{"formula": "hcp Zn", "sg": "P63/mmc", "xc": "MACE-MPA-0 (machine-learned potential)", "volume [Å³ per atom]": 15.2, "experimental value": "volume = 15.21 Å³/atom (diffraction)"}
{"formula": "rock-salt BaTe", "sg": "Fm-3m", "case": "-1% biaxial strain in the (001) plane", "xc": "MACE-MPA-0 (machine-learned potential)", "volume [Å³ per atom]": 43.6, "experimental value": "unstrained BaTe (Fm-3m): volume = 42.62 Å³/atom (diffraction)"}
{"formula": "Pb2MgTeO6", "sg": "R-3", "xc": "r2SCANh", "volume [Å³ per atom]": 12.7, "experimental value": "Pb2MgTeO6 (Fm-3m): volume = 12.79 Å³/atom (diffraction)"}
{"formula": "Br12 Cs4 Zr3", "sg": "R-3m", "xc": "r2SCAN+rVV10", "volume [Å³ per atom]": 33.7}
{"formula": "CaB2O4", "sg": "Pna21", "xc": "r²SCAN", "volume [Å³ per atom]": 8.9, "experimental value": "CaB2O4 (Pccn): volume = 10.35 Å³/atom (diffraction)"}
{"formula": "Cu4 Sc1 Sn1", "sg": "F-43m", "xc": "r²SCAN", "volume [Å³ per atom]": 14.5}
{"formula": "KLiTe", "sg": "P4/nmm", "xc": "PBEsol", "volume [Å³ per atom]": 29.1, "experimental value": "volume = 30.12 Å³/atom (diffraction)"}
{"formula": "K2 Te3 Zn2", "sg": "Amm2", "xc": "r²SCAN", "volume [Å³ per atom]": 38.7}
{"formula": "Cd1 Te1", "xc": "AM05+SOC", "volume [Å³ per atom]": 34.8, "experimental value": "volume = 34.01 Å³/atom (diffraction)"}
{"formula": "F10 H4 K3 Rh1", "sg": "P-1", "xc": "r2SCAN+rVV10", "volume [Å³ per atom]": 13.7}
{"formula": "alpha-Li2O", "xc": "PBEsol", "volume [Å³ per atom]": 8.0, "experimental value": "volume = 8.26 Å³/atom (diffraction)"}
{"formula": "Na3VS4", "sg": "P-421c", "xc": "r2SCAN+rVV10", "volume [Å³ per atom]": 21.4}